Simulation summary

tetragonal MgMnCo (space group P4mm) was studied in DFT-r2SCAN, where its mean atomic volume equals 14.6 Å3/atom.
Within r2SCAN+rVV10, monoclinic RhAu$_2$Bi$_8$ (space group C2/m) is found to have an imaginary part of the interband dielectric function at 3 eV of 15 and an imaginary part of the interband dielectric function at 5 eV of 5.4.
Substitutional aluminum on the silicon site in monoclinic Na$_2$CaZrSi$_2$O$_7$F$_2$ (space group P2$_1$/c) (4e (0.35, 0.62, 0.83)) was studied in r2SCAN with HSE06 band edges (remark: further charges may be stable), where its number of unpaired electrons per defect of charge 0 equals 1 and its number of unpaired electrons per defect of charge -1 equals 0.00.
trigonal Zn$_5$Se$_4$S (space group P3m1) was studied in r2SCAN + spin-orbit coupling, where its σ/τ (undoped, 900 K) equals 4.3e-05 ×10¹⁸ per Ω m s.
tetragonal LiGdCl$_4$ (space group I4$_1$/a) was studied in r2SCAN+rVV10, where its mean atomic volume equals 22.6 Å3/atom. Experimentally, it has a volume of 22.91 Å³/atom (diffraction).
SrMgSi (space group Pnma) (at 600 K) was studied in DFT-r2SCAN, where its phonon thermal conductivity (κ$_{ph}$) equals 1.8 W m⁻¹ K⁻¹, its phonon thermal conductivity of the isotopically pure crystal equals 1.8 W m⁻¹ K⁻¹, its κ$_{lat}$ (grain size 100 nm) equals 1.4 W m⁻¹ K⁻¹, its thermal diffusivity of the lattice equals 1.1 mm²/s, its heat capacity at constant volume (C$_v$) equals 1.60 MJ/(m³ K) and its heat-capacity-weighted anharmonic linewidth-to-frequency ratio in percent equals 3.5.
Within r2SCAN+rVV10, trigonal TiSe$_2$(0001) on an orthorhombic ZrGe$_2$(001) substrate is found to have an ideal work of separation of 0.793 J/m2, a shortest nearest-neighbour distance across the interface of 2.74 Å and a CPD of 1.10 eV.
trigonal Ti$_2$Ni$_4$GaAl (space group P$\bar{3}$m1) was studied in DFT-r2SCAN, where its 4p-projected electron count per Ga site in the occupied bands equals 2.7, its Ga 4p-band center vs. E$_F$ (occupied states) equals -3.30 eV, its 3p-projected electron count per Al site in the occupied bands equals 2.6 and its Al 3p-band center vs. E$_F$ (occupied states) equals -3.14 eV.
antiperovskite Mn$_3$ZnN (space group Pm$\bar{3}$m) was studied in r2SCAN + spin-orbit coupling, where its MAE density equals -1.07 MJ/m³ and its magneto-crystalline anisotropy energy E$_{MCA}$ equals -0.14 meV per magnetic atom.
hexagonal SiS$_2$ (space group P6$_3$/mmc) was studied in rVV10, where its density of states within about 0.2 eV of the Fermi energy equals 0.158 states/eV per atom and its E − E(P6322) equals 274.0 meV atom⁻¹.
Fr3MnH6 (space group Fm-3m) was studied in DFT-HSE06, where its calculated single-spin-channel band gap equals 4.24 eV.
Within DFT-r2SCAN, orthorhombic Cu$_2$Au (space group Pnma) is found to have a 450 nm reflectance of 52 %, a 550 nm reflectance of 65 %, a 633 nm reflectance of 69 % and a 650 nm reflectance of 70 %.
Within DFT-r2SCAN, a self-trapped electron in NaCuZrS3 (space group Cmcm) (remark: no self-trapped carrier was found) is found to have a polaron stabilization energy of 0.00 eV.
GaMoO3 (space group C2/c) (at 600 K) was studied in r2SCAN+U, where its phonon thermal conductivity (κ$_{ph}$) equals 6.6 W m⁻¹ K⁻¹, its phonon thermal conductivity of the isotopically pure crystal equals 6.6 W m⁻¹ K⁻¹, its κ$_{lat}$ (grain size 100 nm) equals 4.5 W m⁻¹ K⁻¹, its thermal diffusivity of the lattice equals 2.2 mm²/s, its heat capacity at constant volume (C$_v$) equals 2.93 MJ/(m³ K) and its heat-capacity-weighted anharmonic linewidth-to-frequency ratio in percent equals 2.5.
orthorhombic SrNi$_2$Al$_5$ (space group Immm) was studied in DFT-r2SCAN, where its C11 equals 165 GPa, its C12 equals 54.3 GPa, its C13 equals 34.8 GPa, its C22 equals 173 GPa, its C23 equals 56.6 GPa and its C33 equals 133 GPa.
hexagonal Ce$_2$CoSi$_3$ (space group P6/mmm) was studied in DFT-r2SCAN, where its first-neighbor distance r(Co–Si) equals 2.26 Å and its first-neighbor distance r(Ce–Si) equals 3.11 Å.
tetragonal AgZnIn (space group P4/nmm) was studied in DFT-r2SCAN, where its calculated electronic band gap equals 0.00 eV.
MnSnO4 (space group Cmmm) was studied in DFT-HSE06, where its largest sphere-integrated Mn moment magnitude equals 2.67 μ_B.
monoclinic Ba$_4$Ca$_2$FeRuSe$_{12}$ (space group C2/m) was studied in PET-OMat-S (machine-learned potential), where its shear modulus (VRH average) equals 14.86 GPa, its E$_{VRH}$ equals 40.00 GPa, its frequency of the highest optical mode at Γ in the computed cell equals 254.4 cm-1, its ν (Hill average) equals 0.346, its longitudinal sound speed in the polycrystalline material equals 3.537 km/s and its v$_t$ (polycrystal) equals 1.715 km/s.
Within r2SCAN+rVV10, hexagonal CaMo$_6$Te$_6$ (space group P$\bar{6}$) is found to have a C11 of 57.4 GPa, a C12 of 26.8 GPa, a C13 of 24.6 GPa, a C33 of 219 GPa and a C44 of 27.2 GPa.
tetragonal LaMg$_8$Cu$_4$ (space group I4/mmm) was studied in DFT-r2SCAN, where its average QTAIM atomic volume of La equals 27.1 Å³, its average QTAIM atomic volume of Mg equals 9.4 Å³ and its average QTAIM atomic volume of Cu equals 34.8 Å³.
Within r2SCAN+U, trigonal KPuF$_6$ (space group P$\bar{3}$1c) is found to have a mean atomic volume of 19.7 Å3/atom.
Holes in Ba4Zr3TiO12 (space group I4mm) was studied in r2SCAN + spin-orbit coupling, where its (PF/τ)_max (300 K) equals 30 ×10¹⁰ W/(m K² s), its (PF/τ)_max (600 K) equals 52 ×10¹⁰ W/(m K² s) and its (PF/τ)_max (900 K) equals 58 ×10¹⁰ W/(m K² s).
Within DFT-HSE06, Zr vacancy in Hf3ZrO8 (space group P1) is found to have a (2−/4−) charge transition level above the VBM of 1.93 eV and a (2−/4−) charge transition level below the CBM of 3.85 eV.